orthorhombic ZnGeN2 (100)/hexagonal GaN (10-10) by r2SCAN+rVV10 with HSE06 band edges -> ΔEv (film relative to the substrate) -0.0840 eV, ΔEc (film relative to the substrate) -0.0191 eV; vs experiment: the interface of GaN with ZnGeN2: valence band offset 1.55 eV (ZnGeN2's edge is the higher, film, average of Zn 3d and Ge 3d results, XPS)
SnP2S6 in R3, No. 146, light: sun, lifetime: 1, gap: HSE06, bands: semilocal, shift: -0.39 by HSE06, with r2SCAN's spin-orbit correction and a shift set by hand (remark: with an input set by hand) -> calculated bandgap of the PV cell absorber 1.77 eV; vs experiment: band gap 2.3 eV (layered rhombohedral R3, single crystal, UV-Vis-NIR transmission)
(114)-oriented Nb5Si3 surface in I4/mcm, No. 140 by r2SCAN meta-GGA -> surface energy per unit area 2.56 J/m2
In2Te in C2/m, No. 12 by DFT (PBEsol) (remark: without LO-TO splitting) -> highest-frequency Γ mode without LO–TO splitting 108 cm^-1
Sc2Ir5GeB2 in P4/mbm, No. 127 by r2SCAN meta-GGA -> bare plasma frequency ωpl 3.25 eV, root-mean-square Fermi velocity 4.68 ×10⁵ m/s, product of electrical resistivity ρ and carrier mean free path λ 23.6 ×10⁻¹⁶ Ω m², ωp,min 1.98 eV, max. plasma freq. 4.89 eV, best-axis ρλ 10.4 ×10⁻¹⁶ Ω m²
Al2MoO4(TeO3)2 in Pnma, No. 62 by r2SCAN meta-GGA -> average Bader volume of Al 3.2 Å^3, average Bader volume of Mo 9.3 Å^3, average Bader volume of Te 18.2 Å^3, average Bader volume of O 14.0 Å^3
ScPdSn in P-62c, No. 190 by r2SCAN meta-GGA -> L* (CIELAB colour) 77, CIELAB a* (+ red, − green) -1, b* value 1, C* value in CIELAB color space 2
HfBi4 in P4/mcc by r2SCAN+rVV10 -> L* (CIELAB colour) 81, CIELAB a* (+ red, − green) 2, b* value 1, C* value in CIELAB color space 3
lacunar spinel GaV4S8 in F-43m, No. 216 by r2SCAN+D4 -> elastic constant C33 143 GPa, elastic constant C44 59.7 GPa, elastic constant C66 59.7 GPa
ordered Sr0.1875Ca0.8125 in Amm2, No. 38 by r2SCAN meta-GGA -> E above hull 0.0 meV/atom, cohesion energy 2.04 eV/atom, density 1.79 g/cm3
Ba4SiGeO8 in Pmn21, at 16 GPa by DFT (PBEsol) -> calculated minimum direct band gap 5.163 eV
SrSn2Se3 in Immm, No. 71 by r2SCAN+rVV10 -> E above hull 56 meV/atom, cohesion energy 3.89 eV/atom, density 5.50 g/cm3, DFT+SOC formation energy -1.050 eV/atom
AuSb2P in Cm, No. 8 by r2SCAN meta-GGA -> bare plasma frequency ωpl 6.81 eV, root-mean-square Fermi velocity 11.7 ×10⁵ m/s, product of electrical resistivity ρ and carrier mean free path λ 12.8 ×10⁻¹⁶ Ω m², ωp,min 5.95 eV, max. plasma freq. 7.83 eV, best-axis ρλ 9.65 ×10⁻¹⁶ Ω m²
InSnTe in R-3m, No. 166 by HSE06+SOC -> ni at 300 K 1.6e+16 cm⁻³, ni at 600 K 4.5e+17 cm⁻³, ni at 900 K 2.2e+18 cm⁻³
CeMg2Si2-type BaPd2As2 by r2SCAN meta-GGA -> Ba 5d partial density of states at the Fermi level per eV per Ba atom 0.20, Pd 4d partial density of states at the Fermi level per eV per Pd atom 0.19, As 4s partial density of states at the Fermi level per eV per As atom 0.027, As 4p partial density of states at the Fermi level per eV per As atom 0.28
ZnCoF6 in R-3, No. 148 by r2SCAN+U -> electron effective mass m* 30.00 mₑ
V2Ti3Si4 in P21/c by MS-PBEl -> DOS within ~0.4 eV of EF 0.470 states/eV per atom
RbNb2PS10 in Pc, No. 7 by r2SCAN shifted to the HSE06 gap -> index of refraction for 589 nm light polarized perpendicular to the bc-plane 2.36, b-axis refractive index at 589 nm 2.47, refractive index for 589 nm light polarised parallel to the c-axis 2.72
Ag2InAlTe4 in I-4, No. 82, Sn_In defect by r2SCAN+rVV10 with HSE06 band edges -> number of unpaired electrons per defect of charge +1 0.00, number of unpaired electrons per defect of charge 0 1, number of unpaired electrons per defect of charge -1 0.00
PrGeBO5 in P31 by HSE06 hybrid DFT (remark: 4f levels left out) -> calculated minimum direct energy gap 6.04 eV
xenotime TbPO4, C_O defect by DD-RSH-CAM (remark: further charges may be stable; 4f levels left out) -> (0/-1) level relative to the valence band maximum 5.68 eV, (0/-1) level's depth below the conduction band minimum 4.32 eV, (-1/-2) level relative to the valence band maximum 6.66 eV, (-1/-2) level's depth below the conduction band minimum 3.33 eV
ilmenite LiNbO3, shear strain of +4.5% between the [1-100] and [11-20] directions by HSE06 hybrid DFT -> mean nearest-neighbor separation 1.919 angstrom, smallest first-neighbour distance of niobium 1.865 angstrom, longest Nb bond length in the first coordination shell 2.144 angstrom
PuRh2Si2 in I4/mmm, No. 139 by HSE06 hybrid DFT (remark: not the ground state; doubtful: the cells may be in different spin or electronic states, so their differences needn't come from the stated change) -> DOS within ~0.2 eV of EF 0.339 states/eV per atom, near-EF spin polarization 9.40 %, highest spin magnetic moment among all atomic sites 4.839 μB
(110)-oriented ordered Sr0.75Ca0.25S surface in P4/mmm, No. 123, 14.7 Å thick layer by r2SCAN meta-GGA -> surface energy per unit area 0.45 J/m2